## chalcopyrite CdGeP₂ [No. 122]
HSE06 hybrid DFT results
computed energy band gap: 1.67 eV
observed: band gap = 1.8 eV

## LaPdAs [No. 194]
r2SCAN meta-GGA results
pressure coefficient dω/dp of the highest optical phonon: 4.3 cm-1/GPa
Grüneisen parameter of the highest-frequency mode: 2.04
min. Grüneisen γ (modes ≥ 50 cm-1): 0.5
bulk modulus (K): 96 GPa

## NbCo₂B₄ [No. 71], at the lattice parameters of CrCo₂B₄
HSE06 hybrid DFT results
computed energy band gap: 0.00 eV

## Rh2B [Pnnm], at 4 GPa
GGA-PBEsol results
density of states N(E) averaged over approximately EF ± 0.2 eV: 0.857 states/eV per atom

## La₂Co [No. 166]
vdW-DF-C09 results
remark: doubtful: it includes the strain energy of another functional's geometry
E_f: -0.02 eV/atom

## Zn2MnWN4 [I-42m]
r2SCAN and HSE06 results
remark: signs depend on the cell's orientation
piezoelectric stress coefficient e14: -0.22 C m⁻²
piezoelectric stress coefficient e36: -0.50 C m⁻²

## La₂Ti₂O₅Se₂ [No. 12]
r2SCAN meta-GGA results
Vzz(La): 7.98 ×10²¹ V/m²
EFG asymmetry parameter η at the La site: 0.07
magnitude of the La quadrupole coupling constant: 39.7 MHz
highest La NQR frequency: 8.51 MHz
Vzz(Ti): 2.99 ×10²¹ V/m²
EFG asymmetry parameter η at the Ti site: 0.29

## Y₆Bi₂SbTe₃ [No. 12]
r2SCAN+rVV10 results
dNN(Y–Sb): 3.03 Å
dNN(Y–Bi): 3.09 Å
dNN(Y–Te): 3.11 Å

## D022 ZrAl₃ [No. 139]
r2SCAN meta-GGA results
mean atomic volume: 17.4 Å³ per atom

## NaTl₂NpCl₆ [No. 12]
r2SCAN+rVV10 results
magnetization M: 0.00 μB/atom

## V7Si2N10 [P63/mmc]
r2SCAN meta-GGA results
mean atomic volume: 9.1 Å³ per atom

## Hf₂TiSe₆ [No. 12]
r2SCAN+rVV10 results
elastic stiffness constant C11: 40.1 GPa
elastic stiffness constant C12: 17.1 GPa
elastic stiffness constant C13: 38.8 GPa
elastic stiffness constant C22: 122 GPa
elastic stiffness constant C23: 18.0 GPa
elastic stiffness constant C33: 57.9 GPa

## MgCdSc8Zr2 [I4/mmm], -0.8% biaxial strain in the (110) plane
r2SCAN meta-GGA results
minimum optical phonon frequency ω_min at the Γ point (imaginary modes negative): 72.39 1/cm

## Pt₂Al₃ [No. 139], at the lattice parameters of Co₂Al₃
GGA-PBEsol results
minimum optical phonon frequency ω_min at the Γ point (imaginary modes negative): 98.14 1/cm

## CoC₂N₂S₂ homobilayer
r2SCAN+rVV10 results
work of separation W_sep: 0.222 J m-2
shear stiffness per unit area: 12.1 GPa/nm
interlayer gap between outermost atomic planes: 2.725 Å

## Ca2ScMoO6 [P21/c]
r2SCAN+U results
Sc 3d PDOS per atom integrated over occupied states: 1.2
occupied Sc 3d band center relative to the valence band maximum: -4.24 eV
Mo 4d PDOS per atom integrated over occupied states: 3.5
occupied Mo 4d band center relative to the valence band maximum: -5.18 eV
O 2p PDOS per atom integrated over occupied states: 5.1
occupied O 2p band center relative to the valence band maximum: -3.74 eV

## TaMo [P4mm], (110) surface, 6.8 Å film
r2SCAN meta-GGA results
work function: 4.69 eV

## Mo3Se4 [R-3], (21-31) surface
r2SCAN meta-GGA results
work function: 5.32 eV

## Gd₃Fe₃AlGa₂ [No. 38]
GGA-PBEsol results
remark: doubtful
mass density: 8.520 g/cm3
mean nearest-neighbour distance: 2.658 Å
unit cell dimension a: 3.864 Å
cell parameter along the b axis: 11.90 Å
c lattice constant: 6.829 Å
average Fe-site bond length (9 nearest neighbors): 2.727 Å

## YAg₃P₂S₈(001) surface [No. 15], terminated by P over 2 S and S
r2SCAN meta-GGA results
E_CBM − ESS (lowest unoccupied surface state): 0.74 eV
direction-averaged surface stress (tensile positive): 0.1 N/m

## CaMgIn₂I₆ [No. 6]
r2SCAN+rVV10 results
remark: doubtful
electron effective mass m*: 0.56 m_0

## Ni6Zn2Al [P-62m]
r2SCAN meta-GGA results
mean Bader effective charge QB of Ni: -0.40 e
mean Bader effective charge QB of Zn: 0.22 e
mean Bader effective charge QB of Al: 1.95 e

## FeSi-type RuGe
PBEsol+DMFT results
maximum dynamically screened moment of a d shell in the paramagnetic state: 0.084 μ_B
max. d-shell μ_inst: 1.468 μ_B

## Ca₂Au₃Sb [No. 25]
r2SCAN meta-GGA results
bulk modulus B0: 63 GPa